Computed values

| compound | symmetry | case | method | remark | result | lab value |
|---|---|---|---|---|---|---|
| InRh2Mg2 | Immm | - | r2SCAN meta-GGA | - | reflectance at a wavelength of 450 nm 49 %; reflectance at a wavelength of 550 nm 56 %; reflectance at a wavelength of 633 nm 57 %; reflectance at a wavelength of 650 nm 57 % | - |
| Y5.333In0.667WO12 | R-3 | configurationally random alloy | r2SCAN meta-GGA | - | mixing enthalpy 4.5 meV per atom; ΔH_mix/[x(1 − x)] 0.144 eV per shared site; ρ 6.04 g/cm^3; deviation from Vegard's law, (V − V_Vegard)/V_Vegard 0.3 % | - |
| AgLa2LiO2S2 | P-4m2 | - | DFT-LDA | - | me* 0.38 m_0 | - |
| WBaN3 | P1 | - | r2SCAN meta-GGA | - | lattice parameter along the a axis 3.722 Å; b-axis length 6.609 Å; c-axis lattice parameter 6.881 Å | - |
| Ti5GeSb3 | P63/mcm | - | r2SCAN meta-GGA | - | position of the reflectivity dip 400 nm; reflectance R(λ_dip) 42 % | - |
| Cu3ErBa2O7 | Pmmm | - | r2SCAN meta-GGA | - | C44 57.7 GPa; C55 47.3 GPa; C66 100 GPa | - |
| Ru5Ta | P-62m | - | r2SCAN meta-GGA | - | average atomic basin volume of tantalum from Bader analysis 12.3 Å³; average atomic basin volume of ruthenium from Bader analysis 14.6 Å³ | - |
| Mn2Ge | P63/mmc | Mn 2p core level, reference: ferromagnetic MnP, in space group 62 | r2SCAN meta-GGA | - | core-level binding energy referenced to the Fermi level 638.58 eV; core-level shift (CLS) -0.12 eV; initial-state component of the XPS chemical shift -0.43 eV; final-state contribution to the core-level shift 0.31 eV | - |
| C7H5FeNO5 | P21/c | - | r2SCAN+rVV10 shifted to the HSE06 gap | - | computed absorption onset relative to the band gap 0.03 eV; absorption threshold for vertical transitions at α = 10 μm⁻¹ 1.55 eV; ideal solar cell efficiency for a 0.5 μm thick absorber with direct absorption only 30.1 % | - |
| Cu2BaGeS4 | P3121 | - | BLYP | - | V/N 23.7 Å³/atom | Cu2BaGeS4 (P31): volume = 21.65 Å³/atom (diffraction) |
| Sn7Ti3O20 | Cmmm | electron transport | r2SCAN + spin-orbit coupling | - | highest power factor normalised by the relaxation time at 300 K 4.7 ×10¹⁰ W/(m K² s); highest power factor normalised by the relaxation time at 600 K 10 ×10¹⁰ W/(m K² s); highest power factor normalised by the relaxation time at 900 K 13 ×10¹⁰ W/(m K² s) | - |
| BiB4O9H3 | P-1 | electron transport | HSE06 + spin-orbit coupling | The electrons are so heavy that they may hop rather than move in bands, which the calculation assumes | thermopower S with 1e+18 carriers/cm³ at 300 K -672 μV K⁻¹; thermopower S with 1e+19 carriers/cm³ at 300 K -474 μV K⁻¹; thermopower S with 1e+20 carriers/cm³ at 300 K -278 μV K⁻¹; thermopower S with 1e+21 carriers/cm³ at 300 K -97 μV K⁻¹ | - |
| GaBaSi | P-6m2 | - | r2SCAN meta-GGA | - | principal EFG component Vzz at the Ba site -1.90 ×10²¹ V/m²; Ba-site field-gradient asymmetry parameter 0.00; magnitude of the Ba quadrupole coupling constant 10.8 MHz; highest ν_NQR(Ba) 5.42 MHz; principal EFG component Vzz at the Ga site 0.68 ×10²¹ V/m²; Ga-site field-gradient asymmetry parameter 0.00 | - |
| PdMgSrGe2 | I-4m2 | - | DFT (PBEsol) | - | bulk modulus 73 GPa | - |
| Rb4Pu3HfS8 | R-3m | - | r2SCAN+rVV10 | - | n(S 3p) per atom summed over filled states 4.8; centre of gravity of the occupied S 3p states with respect to the Fermi energy -3.91 eV | - |
| Ni12Al3Si | P4/mmm | - | r2SCAN meta-GGA | metallic, and in good metals electrons carry most of the heat | bulk-to-shear modulus ratio 2.02; speed of longitudinal sound waves 6.70 km s⁻¹; transverse sound velocity 3.66 km s⁻¹; mean sound speed 4.08 km s⁻¹; θ_Debye 549 K; minimum lattice contribution to the thermal conductivity 1.6 W/m·K | - |